HfCo2Au in P4/mmm, tetragonal
functional: r²SCAN
volume: 14.2 Å³ per atom

TlCu2Se2 in I4/mmm
functional: r²SCAN
volume: 21.3 Å³ per atom

Ca4C3 in P-1, triclinic
functional: r²SCAN
volume: 21.7 Å³ per atom

Ni15GaSb4 in P4/mmm, tetragonal
functional: r²SCAN
volume: 12.3 Å³ per atom

HoNiGa4 in Cmcm, orthorhombic, no spin
functional: r²SCAN
volume: 16.6 Å³ per atom
experimental value: HoNiGa4 (Cmcm): volume 16.76 Å³/atom (diffraction)

La5S7 in C2/m, monoclinic
functional: r2SCAN+rVV10
volume: 26.8 Å³ per atom

V3Fe in P4/mmm, tetragonal
functional: r²SCAN
volume: 12.7 Å³ per atom

ReMoPSb3 in Cm, monoclinic
functional: HISS
volume: 18.7 Å³ per atom